trigonal KCdCrBr6 [P312] (-1% (0001) biaxial strain) was studied in DFT (r2SCAN), where its maximum local spin moment equals 3.034 μB, its ΔE vs. the undeformed cell equals 0.855 meV/atom and its mean biaxial stress (tension positive) equals -0.395 GPa.
Within Hartree-Fock, a neutral S vacancy defect (site 2 of 2) in monoclinic La2S3 [C2/m] (30-atom supercell) is found to have a maximum local spin moment of 0.174 μB.
A neutral W vacancy defect (next to 3 Se and 3 Te) in trigonal W2SSe2Te [P3m1] (24-atom supercell) was studied in DFT (LDA), where its maximum local spin moment equals 0.011 μB.
Within SCAN+rVV10, monoclinic Mo2InGaO8 [C2] is found to have a maximum local spin moment of 0.862 μB.
trigonal Zn2MnI6 [P-31m] was studied in DFT (LDA), where its maximum local spin moment equals 4.245 μB.
Within DFT (LDA), FeS6F2 [P-1] (spins ferromagnetic) is found to have a maximum local spin moment of 3.558 μB.
Experimentally, CeCuAl3 (I4mm) has an ordered moment of 0.28 μB (for Ce, the largest in an amplitude-modulated structure, below 2.7 K, by neutron diffraction, on a single crystal). CeCuAl3 [Fmm2] was studied in rev-vdW-DF2, where its maximum local spin moment equals 0.581 μB.
Within BEEF-vdW, tetragonal GdSH [P4/nmm] is found to have a maximum local spin moment of 6.758 μB.